Computed values

We ran r2SCAN+rVV10 on RbGdSiS4 (space group Pnma) and found that its volume per atom is 25.3 A^3/atom.
When Ba3 In1 P4 W1 (space group P6322) is calculated with DFT (r2SCAN), the volume per atom is 28.9 A^3/atom.
When Au1 Mg1 Zr2 (space group P4mm) is calculated with DFT (r2SCAN), the volume per atom is 21.1 A^3/atom.
We ran DFT (r2SCAN) on Al1 Fe2 Ru1 Sc2 (space group Cmcm) and found that its volume per atom is 15.7 A^3/atom.
When SrRuO3 (space group I4/mcm) is calculated with HSE12s, the volume per atom is 11.8 A^3/atom. In the lab, SrRuO3 (Pnma) shows a volume of 12.08 Å³/atom (diffraction).
When CeAuSbBi (space group Pmm2) is calculated with DFT (PBEsol), the volume per atom is 24.8 A^3/atom.
When Ba2InAl7 (space group P-4m2) is calculated with DFT (r2SCAN), the volume per atom is 24.4 A^3/atom.
When Cs1 Pd1 Se2 Tl1 (space group Imm2) is calculated with MACE-MPA-0 (machine-learned potential), the volume per atom is 32.4 A^3/atom.
When SrCa3Pt8 (space group R3m) is calculated with DFT (r2SCAN), the volume per atom is 19.0 A^3/atom.
When Co1 Ga1 Ge1 (space group Pnma) is calculated with DFT (r2SCAN), the volume per atom is 13.6 A^3/atom.
When CoGa2O4 (space group Imma) is calculated with revPBE+D3 (remark: D3 may have made this false), the volume per atom is 10.4 A^3/atom.
When MnFe3Si8 (space group P4/mmm) is calculated with DFT (r2SCAN), the volume per atom is 12.4 A^3/atom.
We ran r2SCAN+rVV10 on Te3 Y1 Zr2 (space group P-62m) and found that its volume per atom is 25.6 A^3/atom.
When Hg2 Li1 Se2 Te2 Tl1 (space group C2) is calculated with DFT (PBEsol), the volume per atom is 30.6 A^3/atom.
When YRh2Sb2 (space group P4/nmm) is calculated with DFT (r2SCAN), the volume per atom is 20.8 A^3/atom.
We ran DFT (PBEsol) on Ge1 Hf2 Si3 (space group Amm2) and found that its volume per atom is 16.3 A^3/atom.
We ran r2SCAN+rVV10 on As1 Bi3 La6 Te2 (space group C2/m) and found that its volume per atom is 34.3 A^3/atom.
When Bi2 Ge1 Se4 (space group R3m) is calculated with r2SCAN+rVV10, the volume per atom is 27.3 A^3/atom.
We ran r2SCAN+rVV10 on C6H4AgN3O3 (space group P21/c) and found that its volume per atom is 11.0 A^3/atom.
We ran r2SCAN+rVV10 on PtBr4 (space group P2/c) and found that its volume per atom is 27.5 A^3/atom.
When C4 Mo1 Ti6 Zr1 (space group R3m) is calculated with hybrid DFT (HSE06), the volume per atom is 13.3 A^3/atom.
We ran PET-OMat-S (machine-learned potential) on Au3 Hf1 S4 (space group P-43m) and found that its volume per atom is 27.1 A^3/atom.
We ran DFT (r2SCAN) on Ga3 Ni2 (space group P-3m1) and found that its volume per atom is 13.6 A^3/atom. In the lab, it shows a volume of 13.89 Å³/atom (diffraction).
When La3 O1 Sb1 (space group Pm-3m) is calculated with r2SCAN+rVV10, the volume per atom is 25.1 A^3/atom.
When Ga1 Hf1 Rh1 Ru1 (space group F-43m) (ε_biax = +4.5% in the (001) plane) is calculated with DFT (r2SCAN), the volume per atom is 16.0 A^3/atom.
When Bi1 O3 Sc1 (space group Pcca) is calculated with SevenNet-l3i5 (machine-learned potential), the volume per atom is 15.5 A^3/atom. When Bi1 O3 Sc1 (C2) is measured, the volume is 13.73 Å³/atom (diffraction).
We ran MACE-MPA-0 (machine-learned potential) on TiMo2CrN4 (space group P3m1) and found that its volume per atom is 9.6 A^3/atom.
When Al1 Ba1 Li1 Zn1 (space group R3m) is calculated with vdW-DF, the volume per atom is 27.2 A^3/atom.
When β-MoGe2 (space group I4/mmm) (-2.4% uniaxial strain along [100]) is calculated with DFT-LDA, the volume per atom is 14.5 A^3/atom. When unstrained MoGe2 (Pnma) is measured, the volume is 15.65 Å³/atom (diffraction).
We ran DFT (PBEsol) on ε-Ni3N and found that its volume per atom is 9.5 A^3/atom.
When B2 Ni7 Sc3 (space group P63/mmc) is calculated with DFT (r2SCAN), the volume per atom is 11.9 A^3/atom.
When Au5 Pt5 Sr2 (space group Pmmm) is calculated with DFT (r2SCAN), the volume per atom is 19.9 A^3/atom.